Crystal & Symmetry & Method & Result & experiment \\
\hline
LuMn6Ge6 & P6/mmm & r2SCAN & largest sphere-integrated spin magnetisation 2.43 Bohr magnetons; energy by which the best altermagnetic configuration is favored over the best non-altermagnetic one -187 meV per magnetic atom & ordered moment 2.12 μB (for Mn, 2 K, neutron powder diffraction) \\
TaCoNi2 & I4/mmm & r2SCAN & largest sphere-integrated spin magnetisation 1.28 Bohr magnetons & - \\
hexagonal silver chromium diselenide & P63/mmc & r2SCAN & largest sphere-integrated spin magnetisation 2.90 Bohr magnetons; average spin splitting within 1 eV below the valence band maximum 0.005 eV; mean spin-splitting energy over the first 1 eV of the unoccupied bands 0.037 eV; energy by which the best altermagnetic configuration is favored over the best non-altermagnetic one 1.6 meV per magnetic atom & AgCrSe2 (layered R3m, ordered Ag): ordered moment 2.58 μB (for Cr, 1.5 K, neutron powder diffraction) \\
tetragonal TlPu2O2 & I4/mmm & r2SCAN & largest sphere-integrated spin magnetisation 4.27 Bohr magnetons & - \\
Ba4ScRu3O12 & R-3m & r2SCAN & largest sphere-integrated spin magnetisation 1.28 Bohr magnetons & - \\
orthorhombic OsBr2Cl2 & Cmmm & r2SCAN+rVV10 & largest sphere-integrated spin magnetisation 1.07 Bohr magnetons & - \\
cubic NbCoCuAl & F-43m & r2SCAN & largest sphere-integrated spin magnetisation 1.01 Bohr magnetons & - \\
monoclinic FeNbTe3 & P21/m & r2SCAN+rVV10 & largest sphere-integrated spin magnetisation 2.85 Bohr magnetons & - \\
monoclinic Rb2UPo3 & C2/m & r2SCAN+rVV10 & largest sphere-integrated spin magnetisation 2.38 Bohr magnetons & - \\
orthorhombic MnSn2SbSe5 & Cmc21 & r2SCAN+rVV10 & largest sphere-integrated spin magnetisation 3.76 Bohr magnetons; energy by which the best altermagnetic configuration is favored over the best non-altermagnetic one -32 meV per magnetic atom & - \\
tetragonal MnPtAuZn & I-4m2 & r2SCAN & largest sphere-integrated spin magnetisation 4.11 Bohr magnetons & - \\
monoclinic NaCaMnCl5 & C2/c & r2SCAN+U+rVV10 & largest sphere-integrated spin magnetisation 4.33 Bohr magnetons & - \\